{"compound": "SmNiGa", "space_group": "Pnma", "method": "r2SCAN", "volume [Å³ per atom]": 18.4}
{"compound": "orthorhombic CuCrTiSe₄", "space_group": "#74", "method": "r2SCAN", "log moment slope with log volume": 0.49, "hydrostatic bulk modulus [GPa]": 80.1}
{"compound": "antiperovskite Sc₃TlC", "method": "r2SCAN", "volume [Å³ per atom]": 18.7}
{"compound": "triclinic MnFe₆(PO₄)₈", "space_group": "#1", "method": "r2SCAN+U", "formation energy [eV per atom]": -2.08}
{"compound": "orthorhombic LaYbS₃", "space_group": "#63", "method": "r2SCAN", "volume [Å³ per atom]": 23.9, "experimental value": "volume 23.58 Å³/atom (diffraction)"}
{"compound": "Al substituting for Ga or In at the TiN(001)/In₀.₅Ga₀.₅As(001) interface", "system": "at a coverage of 1.44 × 10¹⁴ atoms cm⁻²", "method": "HSE06", "remark": "the Fermi level reaches a band edge; a coarse k-mesh; an idealized interface; the same calculation in r2SCAN failed its lab check on Si and Ge", "shift of the electron barrier (doped less clean) [eV]": 0.03}
{"compound": "hexagonal RbAs₄O₆I", "space_group": "#191", "method": "r2SCAN+rVV10", "field gradient Vzz (I) [×10²¹ V/m²]": 4.00, "field gradient's asymmetry (I)": 0.00, "quadrupole coupling size (I) [MHz]": 66.6, "highest NQR line (I) [MHz]": 20.0}
{"compound": "rock salt ZnO", "method": "HSE06+BSE", "refractive index at 589 nm with excitons": 2.227, "experimental value": "ZnO (zincite, P63mc): refractive index 2.013 (at 589 nm)"}
{"compound": "cubic Co₄Zn₉", "space_group": "#217", "method": "r2SCAN", "magnetisation [T]": 0.44, "spin polarisation at Fermi level [%]": -24}
{"compound": "Co3O4", "space_group": "Fd-3m", "method": "r2SCAN+U", "highest phonon frequency [cm-1]": 723, "mean phonon frequency [cm-1]": 439, "Debye temperature of the mean phonon frequency [K]": 843, "widest phonon gap [cm-1]": 0, "zero point energy [meV/atom]": 81.7, "isochoric specific heat at 298 K [J/(g K)]": 0.497, "experimental value": "Debye temperature 525 K (298 K, diffraction, neutron temperature factor)"}
{"compound": "orthorhombic NbMoCo₂", "space_group": "#65", "method": "WC", "density of states within about 0.2 eV of the Fermi level [states/eV per atom]": 0.969, "mean Fermi velocity [10⁵ m/s]": 4.090}
{"compound": "orthorhombic Ti₃Sn₂O₁₀", "space_group": "#35", "method": "r2SCAN shifted to the HSE06 gap", "refractive index at long wavelengths": 2.22, "electronic permittivity": 4.94, "refractive index at 589 nm": 2.30, "birefringence at long wavelengths": 0.158, "birefringence at 589 nm": 0.167, "Abbe number": 21}
{"compound": "tetragonal Li₂ZnBr₄", "space_group": "#111", "method": "PBEsol+U+D3(BJ)-ATM", "theoretical band gap [eV]": 3.58}
{"compound": "tetragonal Sr₂Pt₃InSn₄", "space_group": "#115", "method": "r2SCAN", "electrons per atom (filled shells, Sn 5s)": 1.4, "band centre from the Fermi level (filled shells, Sn 5s) [eV]": -7.74, "electrons per atom (filled shells, Sn 5p)": 2.9, "band centre from the Fermi level (filled shells, Sn 5p) [eV]": -3.19}
{"compound": "triclinic AuSb₂Xe₂F₁₂", "space_group": "#2", "method": "r2SCAN+rVV10", "mean phonon frequency (Au) [cm-1]": 90, "mean phonon frequency (Sb) [cm-1]": 238, "mean phonon frequency (Xe) [cm-1]": 72, "mean phonon frequency (F) [cm-1]": 312}
{"compound": "tetragonal CrCo₄", "space_group": "#87", "method": "MEAM (force field)", "shear modulus (Hill average) [GPa]": 65.09, "Young's modulus (Hill average) [GPa]": 175.6, "elastic constant C11 [GPa]": 270.3, "elastic constant C12 [GPa]": 158.2, "elastic constant C13 [GPa]": 154.2, "elastic constant C33 [GPa]": 263.9}